According to HSE06, LiY2AuO2Te2 (P-4m2) has a computed minimum direct band gap of 2.067 eV.

According to HSE06, AuRb2Cl (Cmcm) (uniaxial [010] strain of -2.4%) has a computed minimum direct band gap of 0.792 eV, an energy difference ΔE with respect to the unstrained lattice of 1.584 meV atom⁻¹ and a uniaxial stress (tension positive) of -0.579 GPa.

According to M05-2X, Ta2Cd2O7 (C2/m) has a computed minimum direct band gap of 8.146 eV.

At the GW (G0W0@PBE) level, SnZrS2Se2 (P3m1) (+2.4% equibiaxial strain in (0001)) shows a computed minimum direct band gap of 1.922 eV.

In experiments on unstrained BeO (bromellite, P63mc), the band gap is 10.2 eV. According to HSE06, wurtzite BeO (P63mc) (uniaxial [1-100] strain of -2.4%) has a computed minimum direct band gap of 9.694 eV, a harmonic mean of the directional hole effective masses of 1.063 m₀, an energy difference ΔE with respect to the unstrained lattice of 5.381 meV atom⁻¹ and a uniaxial stress (tension positive) of -10.29 GPa.

According to r²SCAN+rVV10, Pb5S4Te (C2/m) has a computed minimum direct band gap of 0.771 eV.

According to HSE06+D3(BJ), ThOHI (R-3m) has a computed minimum direct band gap of 4.303 eV, a harmonic mean of the directional hole effective masses of 1.066 m₀, a polycrystalline shear modulus in the Voigt-Reuss-Hill approximation of 35.29 GPa, a Hill Young's modulus E_H of 86.93 GPa, an elastic tensor component C11 of 176.3 GPa and an elastic tensor component C12 of 38.12 GPa.

According to HSE06, HfSSe (P63mc) has a computed minimum direct band gap of 2.404 eV and a harmonic mean of the directional hole effective masses of 0.324 m₀.

At the LDA level, AlLuO3 (Imma) shows a computed minimum direct band gap of 4.421 eV.

According to DD-RSH-CAM, Li2CdSTe (P3m1) has a computed minimum direct band gap of 2.655 eV.

According to r²SCAN+D3(BJ), Zn5S2Se2Te (R3m) has a computed minimum direct band gap of 0.841 eV.

At the r2SCAN level, AlSc2YN4 (C2/m) (+1% equibiaxial strain in (010)) shows a computed minimum direct band gap of 1.673 eV.

At the r2SCAN level, VGaO4 (I41/amd) (with the lattice vectors of ScVO4) shows a computed minimum direct band gap of 2.815 eV.

As measured, MgTiO3 (geikielite, R-3) has a band gap of 3.7 eV. At the PBE0 level, MgTiO3 (P4mm) shows a computed minimum direct band gap of 5.677 eV.

At the r2SCAN level, SnZnAl2N4 (Pm) (with the lattice vectors of Sc2ZnSnN4) shows a computed minimum direct band gap of 0.889 eV.

According to HSEsol, ZrCaSiGeO7 (P1) (-2.4% equibiaxial strain in (001)) has a computed minimum direct band gap of 6.426 eV.

According to HSE06, AlGa2InAs4 (Pmm2) (+1.6% equibiaxial strain in (001)) has a computed minimum direct band gap of 1.179 eV, an energy difference ΔE with respect to the unstrained lattice of 4.136 meV atom⁻¹ and a mean in-plane stress (negative in compression) of 1.677 GPa.

At the r²SCAN+SOC level, KIrSe2 (R-3m) shows a computed minimum direct band gap of 1.351 eV.

According to HSE06+D3, C2H6Zn (P21/c) has a computed minimum direct band gap of 5.761 eV.

According to HSE06, Ge-III has a computed minimum direct band gap of 0.993 eV.

According to LC-ωPBE, ZnCd2PbSe4 (P1) has a computed minimum direct band gap of 6.648 eV.

According to DSH+SOC, Lu4N2O3 (C2/m) (with the lattice vectors of La4N2O3) has a computed minimum direct band gap of 3.607 eV.

According to HSE06, Li2CaBaP2 (P-3m1) has a computed minimum direct band gap of 1.738 eV.

At the GLLB-SC level, BiLi2TlCl6 (R-3) (at a pressure of 0.5 GPa) shows a computed minimum direct band gap of 5.322 eV.

In experiments on unstrained BeGeN2 (Pmc21), the band gap is 4.9 eV (powder, diffuse reflectance). At the TM level, BeGeN2 (I-42d) (+2.4% equibiaxial strain in (001)) shows a computed minimum direct band gap of 2.938 eV.

At the r²SCAN+D3(BJ) level, PICl6 (P-421m) (at a pressure of 2 GPa) shows a computed minimum direct band gap of 2.803 eV.

According to DD-RSH-CAM, C14H10Br2 (P21/c) (at a pressure of 1.5 GPa) has a computed minimum direct band gap of 5.905 eV.

At the TASK level, LiRbH2Br2Cl2 (C2) (uniaxial [010] strain of +2.4%) shows a computed minimum direct band gap of 7.450 eV.

At the r2SCAN level, n = 2 Ruddlesden–Popper Ti2Sr3O7 shows a computed minimum direct band gap of 2.622 eV.

According to HSE06+D3, C2H4S2 (Pna21) (at a pressure of 3 GPa) has a computed minimum direct band gap of 3.089 eV.

At the HISS level, a (010) slab of Hg4CdSeTe4 (Imm2) (4.6-Å-thick slab) shows a computed minimum direct band gap of 1.959 eV.

According to LDA, LiBaScAs2 (I-4m2) (on the lattice of LiBaScP2) has a computed minimum direct band gap of 0.565 eV.